DFT results

Calculations on YHS (space group P-6m2) with r²SCAN yield a ΔE_f of -1.78 eV per atom.

With rSCAN, we obtain for ScHgZnAl (space group F-43m) a ΔE_f of -0.23 eV per atom.

With GGA-PBE, we obtain for half-Heusler YNiSb a ΔE_f of -0.91 eV per atom.

With AM05, we obtain for CaGeIn4Se8 (space group R3m) (remark: doubtful: it includes the strain energy of another functional's geometry) a ΔE_f of -0.60 eV per atom.

Calculations on BaMgO2 (space group P3121) with SevenNet-0 (machine-learned potential) yield a ΔE_f of -2.59 eV per atom.

Calculations on TlFeO(CO3) (space group Pca21) with HSE yield a ΔE_f of -1.39 eV per atom.

With r2SCAN+rVV10, we obtain for Cd4SeS3 (space group Pmn21) a ΔE_f of -0.77 eV per atom.

With r²SCAN, we obtain for WMo4Al3 (space group I4/mcm) a ΔE_f of -0.15 eV per atom.

Calculations on Ti5WMn4 (space group P4/mmm) with HSE yield a ΔE_f of 0.49 eV per atom.

With r²SCAN, we obtain for Rb2HPO3 (space group Pnma) a ΔE_f of -2.03 eV per atom.

With r²SCAN, we obtain for Ba4Cu5Ag (space group R3m) a ΔE_f of -0.04 eV per atom.

Calculations on CaNi3Al2 (space group P6/mmm) with r²SCAN yield a ΔE_f of -0.47 eV per atom.

Calculations on Co3Ga2Al2 (space group R-3m) with GGA-PBEsol yield a ΔE_f of -0.43 eV per atom.

Calculations on NdPt2 (space group Fd-3m) with PET-OMat (a learned potential that was trained on PBE), at its own relaxed structure and not DFT's yield a ΔE_f of -1.05 eV per atom. As measured, NdPt2 (Fd-3m) has a formation enthalpy of -293.8 kJ/mol (powder, direct synthesis calorimetry).

Calculations on MnFeAs (space group P-62m) with r²SCAN yield a ΔE_f of -0.21 eV per atom.

With r²SCAN, we obtain for RhIrPt2 (space group I-4m2) a ΔE_f of 0.02 eV per atom.

Calculations on Sr15CaNb8O24N8 (space group Cm) with r²SCAN yield a ΔE_f of -2.70 eV per atom.

Calculations on Cu6MgGe (space group Cmmm) (ordered, space group Cmmm) with MS-B86bl (remark: doubtful: it includes the strain energy of another functional's geometry) yield a ΔE_f of -0.04 eV per atom.

Calculations on BaSn3S4 (space group P21/c) with r2SCAN+rVV10 yield a ΔE_f of -0.97 eV per atom.

With r²SCAN, we obtain for Fe3B (space group I-42m) (remark: doubtful) a ΔE_f of -0.13 eV per atom.

Calculations on PbCuPuS3 (space group P21/m) with r²SCAN yield a ΔE_f of -1.19 eV per atom.

With r2SCAN+rVV10, we obtain for β-Ge3N4 a ΔE_f of -0.23 eV per atom. When Ge3N4 (phase not stated) is measured, the formation enthalpy is -65.27 kJ/mol (298 K).

With r2SCAN+rVV10, we obtain for Mn3FeS6 (space group R-3) a ΔE_f of -0.82 eV per atom.

Calculations on BaSr3Sn4O12 (space group P4/mmm) with MACE-MPA-0 (machine-learned potential) yield a ΔE_f of -2.34 eV per atom.

With r²SCAN, we obtain for ordered Sc2Te0.25Se0.75 (space group I4mm) a ΔE_f of -1.09 eV per atom.

With GGA-PBEsol, we obtain for MoPtPdNi (space group P4mm) a ΔE_f of -0.16 eV per atom.

Calculations on ordered Ga0.5Al0.5Sb (space group P63mc) with r2SCAN+D3(BJ) yield a ΔE_f of 0.05 eV per atom.

Calculations on Al2BN2Sb (space group P3m1) with GGA-PBEsol yield a ΔE_f of -0.48 eV per atom.

With HSE, we obtain for MgCd3Zn2Se6 (space group P3m1) (remark: doubtful: it includes the strain energy of another functional's geometry) a ΔE_f of -0.88 eV per atom.

Calculations on SrB4O6F2 (space group P-1) with r²SCAN yield a ΔE_f of -2.96 eV per atom.

With r2SCAN+rVV10, we obtain for a randomly mixed alloy of Sn(Se0.8705Te0.1295)2 (space group P-3m1) a ΔE_f of -0.40 eV per atom.

With r²SCAN, we obtain for PtCu8 (space group I4/mmm) a ΔE_f of -0.07 eV per atom.